RuPt2NiAl4 (Cmmm, no. 65), +1% equibiaxial strain in (010)
functional: DFT-LDA
theoretical band gap: 0.0 eV

In2VF4 (Pbam, no. 55)
functional: HSE06 hybrid DFT
theoretical band gap: 0.3 eV

Ge5Si11 (Cm, no. 8), aluminum-for-germanium substitution (AlGe), under growth conditions most conducive to the defect, on the 2a site at (0.87, 0, 0.06)
functional: r2SCAN with HSE06 band edges
formation energy with Fermi level in mid gap: 0.39 eV

BaHo2CoO5 (Pnma, no. 62)
functional: r2SCAN+U
remark: 4f levels left out
energy above hull: 0.0 meV/atom
density: 8.23 g/cm³
net moment without 4f moments: 0.00 μB per formula unit

TaOs3 (Pm-3m, no. 221), (221) facet
functional: r2SCAN meta-GGA
work function: 4.7 eV

Fe2Ni2PdPt2 (C2/m, no. 12)
functional: r2SCAN meta-GGA
magnetisation: 1.12 T
spin polarisation at Fermi level: -70 %

Zn8Se7S (F-43m), Se vacancy, site 4a at 0 0 0, in the growth that favours it most
functional: r2SCAN with HSE06 band edges
remark: further charges may be stable
formation energy with Fermi level in mid gap: 1.85 eV

Rb2CaClI3 (Immm, no. 71)
functional: r2SCAN meta-GGA
volume: 44 Å³ per atom

Ac2O2S (P-3m1, no. 164)
functional: r2SCAN meta-GGA
bulk modulus: 94 GPa

In2CrSnBr6 (P-1, no. 2)
functional: HSE06 hybrid DFT
theoretical least direct gap: 2.74 eV
theoretical band gap with spin-orbit coupling: 2.68 eV

spinel Y2CdSe4
functional: r2SCAN+rVV10 and r2SCAN
electron Frohlich coupling: 0.861
electron polaron binding: 23 meV
electron polaron mass: 0.24 m_e
hole Frohlich coupling: 1.68
hole polaron binding: 45 meV
hole polaron mass: 1.3 m_e

NiAs-type AlAs (P63/mmc, no. 194), +1% equibiaxial strain in (0001)
functional: r2SCAN+D3(BJ)
volume: 18 Å³ per atom
measured: unstrained AlAs (F-43m): volume 22.67 Å³/atom (diffraction)

Sr5La2Pd17 (P3m1)
functional: r2SCAN meta-GGA
net moment: 0.0 μB per atom

Hf2Mo3Pt (R-3m, no. 166), in the unit cell of Hf2Ta3Pt
functional: HSE06 hybrid DFT
theoretical band gap: 0.0 eV

Y2Co2I (P63/mmc, no. 194)
functional: r2SCAN meta-GGA
volume: 23 Å³ per atom

tetragonal beta-Bi2O3, +1% [110] uniaxial strain
functional: mBJ
theoretical band gap: 2.6 eV
measured: unstrained Bi2O3 (β, tetragonal, P-421c): band gap 2.58 eV

bixbyite Y2O3, aluminum interstitial migration, +1 charge state
functional: HSE06 hybrid DFT
migration barrier (in all three dimensions): 0.90 eV

Sc3Pd4Ga2 (C2/m)
functional: r2SCAN meta-GGA
reflectance (450 nm): 41 %
reflectance (550 nm): 41 %
reflectance (633 nm): 52 %
reflectance (650 nm): 55 %

amorphous Ni45P23Si18Cu14
functional: r2SCAN meta-GGA
remark: a learned potential made the glass; this method failed its lab check
total thermal conductivity (100 K): 1.80 W/(m K)
total thermal conductivity (150 K): 2.55 W/(m K)
total thermal conductivity (200 K): 3.26 W/(m K)
total thermal conductivity (250 K): 3.95 W/(m K)
total thermal conductivity (400 K): 5.98 W/(m K)
total thermal conductivity (500 K): 7.33 W/(m K)

Nb4ZnSi (P4/mcc, no. 124)
functional: r2SCAN meta-GGA
energy of formation: -0.3 eV per atom

Sm4Mg7Ge6 (C2/m, no. 12)
functional: r2SCAN meta-GGA
shear modulus: 47.9 GPa
Young's modulus: 116 GPa
Poisson ratio: 0.21
density: 5.28 g/cm³
hydrostatic bulk modulus: 65.4 GPa
universal anisotropy index: 0.19

diamond cubic Si (Fd-3m), Au on Si's site next to Ga on Si's site
functional: HSE06 hybrid DFT
remark: shallow levels aren't counted
highest stable charge: 1 e
lowest stable charge: -2 e

CaBi2S4 (Cmcm, no. 63)
functional: r2SCAN+rVV10
mean electron mass: 0.30 electron masses

Cs3NaZn2Sn2 (Pm, no. 6)
functional: r2SCAN shifted to the HSE06 gap
theoretical onset above band gap: 0.19 eV
onset of direct absorption at 10 per μm: 1.57 eV
direct absorption at 589 nm: 43 per μm
efficiency of an ideal solar cell 0.5 μm thick by direct absorption: 15.9 %